DFT results

According to a Pourbaix diagram (r2SCAN+rVV10, with tabulated energies of ions and oxides), rock-salt YSb [Fm-3m] (pH: 7) has an aqueous decomposition free energy ΔG_pbx at 0 V and pH 7 of 1.70 eV per atom, a proportion of atoms other than O and H forming aqueous or gaseous species at 0 V and pH 7 of 50 % and a Pilling–Bedworth ratio for the O-containing solids formed at pH 7 and 0 V of 0.0.

At the a Pourbaix diagram (r2SCAN, with tabulated energies of ions and oxides) level, MnP-type NiSi [Pnma] (pH: 7) shows an aqueous decomposition free energy ΔG_pbx at 0 V and pH 7 of 1.56 eV per atom, a proportion of atoms other than O and H forming aqueous or gaseous species at 0 V and pH 7 of 50 % and a Pilling–Bedworth ratio for the O-containing solids formed at pH 7 and 0 V of 0.0.

According to a Pourbaix diagram (r2SCAN, with tabulated energies of ions and oxides), strontium rhenium oxide (SrReO4) [No. 63] (pH: 7) has an aqueous decomposition free energy ΔG_pbx at 0 V and pH 7 of 0.48 eV per atom, a proportion of atoms other than O and H forming aqueous or gaseous species at 0 V and pH 7 of 50 % and a Pilling–Bedworth ratio for the O-containing solids formed at pH 7 and 0 V of 0.0.

At the a Pourbaix diagram (r2SCAN, with tabulated energies of ions and oxides) level, rhenium triboride [No. 187] (pH: 7) shows an aqueous decomposition free energy ΔG_pbx at 0 V and pH 7 of 1.95 eV per atom, a proportion of atoms other than O and H forming aqueous or gaseous species at 0 V and pH 7 of 75 % and a Pilling–Bedworth ratio for the O-containing solids formed at pH 7 and 0 V of 0.0.

At the a Pourbaix diagram (r2SCAN, with tabulated energies of ions and oxides) level, titanium osmium silicide (Ti2Os3Si) [No. 71] (pH: 7) shows an aqueous decomposition free energy ΔG_pbx at 0 V and pH 7 of 1.39 eV per atom, a proportion of atoms other than O and H forming aqueous or gaseous species at 0 V and pH 7 of 17 % and a Pilling–Bedworth ratio for the O-containing solids formed at pH 7 and 0 V of 0.7.